## rock salt ScSe
PBEsol results
volume: 19.6 Å³/atom
experiment: volume 20.09 Å³/atom (diffraction)

## TaMo in P4/mmm, superlattice, 3/3 stacking
PBEsol results
resistivity times mean free path, ρλ (along c): 10.86 10⁻¹⁶ Ω m²

## HgPt3S4 in P21/c
r2SCAN+rVV10 results
net moment: 0.00 μB/atom

## NdY2O3Br3 in P-3m1
r2SCAN+rVV10 results
remark: 4f levels left out
calculated least direct gap: 4.51 eV

## AcTaO4 in I41/a
PBE results
density: 8.38 g/cm³
energy above competing phases: -66 meV/atom
cohesive energy: 7.28 eV/atom

## ScGa6AlO12 in R3
r²SCAN results
volume: 9.8 Å³/atom

## CaAs in P63/mmc
r2SCAN+rVV10 results
net moment: 0.00 μB/atom

## MgZnF4 in Cmmm, neutral vacancy on the Mg sublattice, biaxially strained by -2% in the (001) plane (tetragonal {001}), cell of 24 atoms
WC results
remark: doubtful: the moment doesn't fit the electron count, so bands are partly filled on this k-mesh
net spin moment of the cell: 1.411 μB
largest spin moment on one atom: 0.145 μB